DFT results

Ga2SnCl8 in #12; DFT-HSE06; calculated minimum direct energy gap: 4.57 eV
InAlCm2O6 in #14; DFT-HSE06; calculated minimum direct energy gap: 5.05 eV
NaMnSb in #129; DFT-HSE06; calculated minimum direct energy gap: 1.72 eV
wurtzite BP; PBE0; calculated minimum direct energy gap: 4.31 eV; ρ: 3.00 g/cm^3 [observed: BP (F-43m): smallest direct gap 4.25 eV (film, photo- and electroreflectance); BP (sphalerite, F-43m): density 2.97 g/cm³ (theoretical (X-ray) density)]
SbSBr in #62; HSE06+D3; calculated minimum direct energy gap: 2.55 eV; ρ: 5.13 g/cm^3; decomposition energy (negative if stable): -38 meV/atom [observed: band gap 2.22 eV (SbSI type), density 4.94 g/cm³ (298 K, X-ray)]
LiOH·H2O in #12; DFT-HSE06; calculated minimum direct energy gap: 6.79 eV; ρ: 1.51 g/cm^3; decomposition energy (negative if stable): -3 meV/atom [observed: density 1510 kg/m³ (monoclinic, 298 K)]
KCdSb in P63/mmc; DFT-HSE06; calculated minimum direct energy gap: 0.76 eV
CdSO3 in #14; DFT-HSE06; calculated minimum direct energy gap: 5.24 eV
CsSr2Cl5 in Imm2; DFT-HSE06; calculated minimum direct energy gap: 6.11 eV
Ba2CaH2Te2 in #139; DFT-r2SCAN; calculated minimum direct energy gap: 2.12 eV
ordered ZrI0.5Br1.5 in #6; DFT-HSE06; calculated minimum direct energy gap: 0.84 eV
Li5Ga2Al3O10 in #12; DFT-HSE06; calculated minimum direct energy gap: 7.08 eV